Measured properties

Experiments find that BH5C5NClO2 (P21/c, 60 atoms per cell, 120 K, diffraction) has a volume of the conventional unit cell of 668.9 Å³. Experiments find that BaTm2NiO5 (Immm, 18 atoms per cell, diffraction) has a volume of the conventional unit cell of 241.4 Å³. Experiment gives MgNi3C (Pm-3m, 5 atoms per cell, powder) a volume of the conventional unit cell of 55.39 Å³. Experiment gives Li3Sb (β, cF16, Fm-3m, 16 atoms per cell) a volume of the conventional unit cell of 283.6 Å³. Experiments find that ThP (Fm-3m, 8 atoms per cell, diffraction) has a volume of the conventional unit cell of 198.4 Å³. Experiments find that SbF4 (P21/c, 80 atoms per cell, diffraction) has a volume of the conventional unit cell of 1247 Å³. Experiments find that NdFe12B6 (SrNi12B6 type, R-3m, hexagonal axes, Z = 3) has a volume of the conventional unit cell of 602.8 Å³. Experiments find that RbZnSClO4 (P21/c, 32 atoms per cell, diffraction) has a volume of the conventional unit cell of 577.4 Å³. Experiment gives Mg3P2 (Pn-3m, 10 atoms per cell, diffraction) a volume of the conventional unit cell of 207.5 Å³. Experiments find that LiAlSi (F-43m, 12 atoms per cell, diffraction) has a volume of the conventional unit cell of 208.6 Å³. Experiment gives CsBr (CsCl type, Pm-3m, 2 atoms per cell) a volume of the conventional unit cell of 78.9 Å³. Experiments find that Ca3Zn2Cu2P4 (P-3m1, 11 atoms per cell, diffraction) has a volume of the conventional unit cell of 205.8 Å³. Experiments find that CaSO4 (Cmcm, 24 atoms per cell, diffraction) has a volume of the conventional unit cell of 306.2 Å³. Experiment gives ZrCl (ZrCl type, R-3m, hexagonal axes, 12 atoms per cell) a volume of the conventional unit cell of 268.5 Å³. Experiments find that CuY (CsCl type, Pm-3m, 2 atoms per cell, 298 K) has a volume of the conventional unit cell of 41.99 Å³. Experiments find that Gd (A3, P63/mmc, 2 atoms per cell) has a volume of the conventional unit cell of 66.55 Å³.